Table 1. Ionization potential of some elements
Element	IE (eV)
iodine	10.45
silver	7.58